Calculated properties

| Formula | Symmetry | Case | Method | Remark | Result | lab value |
|---|---|---|---|---|---|---|
| AuInSnSe$_{3}$ | Cmcm | - | r2SCAN+rVV10 | - | vibrational entropy at 50 K 54.6 J/(mol K); vibrational entropy at 100 K 121.2 J/(mol K); vibrational entropy at 200 K 211.2 J/(mol K); vibrational entropy at 298 K 268.2 J/(mol K); vibrational entropy at 600 K 371.4 J/(mol K); vibrational entropy at 1000 K 447.6 J/(mol K) | - |
| Y$_{3}$Cu$_{5}$ | Cmcm | - | r2SCAN | - | hull distance 6 meV/atom; cohesive energy E$_{c}$ 4.22 eV per atom; N(E$_{F}$) 0.62 per eV per atom; unrenormalised electronic heat capacity coefficient 11.76 mJ/(mol K²); crystallographic density D$_{x}$ 6.47 g/cm^3 | - |
| anti-CdCl2-type Cs$_{2}$O | - | - | r2SCAN+rVV10 | - | vibrational entropy at 50 K 33.6 J/(mol K); vibrational entropy at 100 K 68.4 J/(mol K); vibrational entropy at 200 K 113.1 J/(mol K); vibrational entropy at 298 K 141.6 J/(mol K); vibrational entropy at 600 K 192.9 J/(mol K); vibrational entropy at 1000 K 231.0 J/(mol K) | standard entropy = 146.9 J/(mol K) (298.15 K, evaluated compilation) |
| Ca$_{2}$Cu$_{4}$AlSi$_{3}$ | P-4m2 | - | r2SCAN | - | hull distance 25 meV/atom; cohesive energy E$_{c}$ 4.13 eV per atom; N(E$_{F}$) 0.35 per eV per atom; unrenormalised electronic heat capacity coefficient 8.3 mJ/(mol K²); crystallographic density D$_{x}$ 4.55 g/cm^3 | - |
| Nb$_{2}$Co$_{4}$Al$_{3}$ | P-3m1 | - | PBEsol+DMFT | - | γ 57.978 mJ/(mol K²) | - |
| Fe$_{3}$CoAl$_{4}$ | P4/mmm | P = 4 GPa | PBEsol+DMFT | - | γ 33.928 mJ/(mol K²) | - |
| HfRh | P2$_{1}$/m | - | PBEsol+DMFT | - | γ 2.632 mJ/(mol K²) | HfRh (phase not stated): Sommerfeld coefficient = 2.5 mJ/(mol K²) (annealed 2 h at 1300 °C, low-temperature specific heat) |
| SrLa2Cu6 | P6/mmm | - | r2SCAN | - | hull distance 28 meV/atom; cohesive energy E$_{c}$ 3.80 eV per atom; N(E$_{F}$) 0.61 per eV per atom; unrenormalised electronic heat capacity coefficient 12.87 mJ/(mol K²); crystallographic density D$_{x}$ 6.54 g/cm^3 | - |
| BaSrAgCuO$_{4}$ | Pmmm | - | PBEsol+DMFT | - | γ 2.216 mJ/(mol K²) | - |
| Y2Ir3Ga | R-3m | - | r2SCAN | - | hull distance 11 meV/atom; cohesive energy E$_{c}$ 6.31 eV per atom; N(E$_{F}$) 0.51 per eV per atom; unrenormalised electronic heat capacity coefficient 7.20 mJ/(mol K²); crystallographic density D$_{x}$ 12.78 g/cm^3; formation enthalpy with spin-orbit coupling -0.890 eV per atom | - |
| Sc$_{3}$OsRuAu | I4/mmm | - | PBEsol+DMFT | doubtful: differences from other cells or methods may come from unequal k-meshes, smearings or other settings | γ 5.136 mJ/(mol K²) | - |
| BaSrPdO3 | C2/m | - | r2SCAN | - | vibrational entropy at 50 K 15.6 J/(mol K); vibrational entropy at 100 K 52.8 J/(mol K); vibrational entropy at 200 K 119.4 J/(mol K); vibrational entropy at 298 K 168.6 J/(mol K); vibrational entropy at 600 K 265.8 J/(mol K); vibrational entropy at 1000 K 340.2 J/(mol K) | - |
| Y5Cu4Zn | P4/mmm | - | r2SCAN | - | hull distance 18 meV/atom; cohesive energy E$_{c}$ 4.02 eV per atom; N(E$_{F}$) 0.56 per eV per atom; unrenormalised electronic heat capacity coefficient 13.2 mJ/(mol K²); crystallographic density D$_{x}$ 6.01 g/cm^3 | - |
| ScNbGe | - | (001)-oriented film, thickness ≈ 7 Å, indices referred to the ordered cell | PBEsol+DMFT | - | γ 6.927 mJ/(mol K²) | - |
| Y$_{4}$Ir$_{7}$Sn$_{6}$ | Im-3m | - | r2SCAN | - | hull distance 0.0 meV/atom; cohesive energy E$_{c}$ 5.82 eV per atom; N(E$_{F}$) 0.33 per eV per atom; unrenormalised electronic heat capacity coefficient 13.3 mJ/(mol K²); crystallographic density D$_{x}$ 12.05 g/cm^3; formation enthalpy with spin-orbit coupling -0.748 eV per atom | - |
| Y$_{4}$Co$_{16}$B$_{3}$C | P-6m2 | - | r2SCAN | - | hull distance 84 meV/atom; cohesive energy E$_{c}$ 5.10 eV per atom; N(E$_{F}$) 0.69 per eV per atom; unrenormalised electronic heat capacity coefficient 38.9 mJ/(mol K²); crystallographic density D$_{x}$ 7.62 g/cm^3 | - |
| BaSr$_{2}$Ca$_{6}$ | P4$_{2}$/mnm | - | r2SCAN | - | hull distance 32 meV/atom; cohesive energy E$_{c}$ 1.99 eV per atom; N(E$_{F}$) 1.31 per eV per atom; unrenormalised electronic heat capacity coefficient 27.81 mJ/(mol K²); crystallographic density D$_{x}$ 2.11 g/cm^3 | - |
| YPt$_{2}$B | P6$_{2}$22 | - | r2SCAN | - | vibrational entropy at 50 K 18.0 J/(mol K); vibrational entropy at 100 K 51.2 J/(mol K); vibrational entropy at 200 K 99.6 J/(mol K); vibrational entropy at 298 K 132.4 J/(mol K); vibrational entropy at 600 K 196.8 J/(mol K); vibrational entropy at 1000 K 246.4 J/(mol K) | - |
| BaMgAlSi$_{2}$ | I-4m2 | - | r2SCAN | - | hull distance 58 meV/atom; cohesive energy E$_{c}$ 3.66 eV per atom; N(E$_{F}$) 0.39 per eV per atom; unrenormalised electronic heat capacity coefficient 4.60 mJ/(mol K²); crystallographic density D$_{x}$ 3.60 g/cm^3 | - |
| CuRhVS$_{4}$ | Imma | - | r2SCAN | - | hull distance 11 meV/atom; cohesive energy E$_{c}$ 4.48 eV per atom; N(E$_{F}$) 0.42 per eV per atom; unrenormalised electronic heat capacity coefficient 6.93 mJ/(mol K²); crystallographic density D$_{x}$ 4.86 g/cm^3 | - |
| Ni$_{2}$VAl | P4/mmm | - | r2SCAN | - | hull distance 41 meV/atom; cohesive energy E$_{c}$ 4.79 eV per atom; N(E$_{F}$) 0.49 per eV per atom; unrenormalised electronic heat capacity coefficient 4.60 mJ/(mol K²); crystallographic density D$_{x}$ 6.78 g/cm^3 | Ni2VAl (Heusler, Fm-3m): Sommerfeld coefficient = 14.168 mJ/(mol K²) |
| Fe$_{3}$Ir | R-3m | - | r2SCAN | - | hull distance 57 meV/atom; cohesive energy E$_{c}$ 5.39 eV per atom; N(E$_{F}$) 0.39 per eV per atom; unrenormalised electronic heat capacity coefficient 3.68 mJ/(mol K²); crystallographic density D$_{x}$ 11.65 g/cm^3; formation enthalpy with spin-orbit coupling -0.107 eV per atom | - |
| Zr$_{6}$SnSb | Amm2 | - | r2SCAN | - | hull distance 55 meV/atom; cohesive energy E$_{c}$ 5.44 eV per atom; N(E$_{F}$) 0.67 per eV per atom; unrenormalised electronic heat capacity coefficient 12.64 mJ/(mol K²); crystallographic density D$_{x}$ 7.35 g/cm^3; formation enthalpy with spin-orbit coupling -0.444 eV per atom | - |
| Fe$_{7}$Ni$_{3}$ | C2/m | - | PBEsol+DMFT | - | γ 196.4 mJ/(mol K²) | - |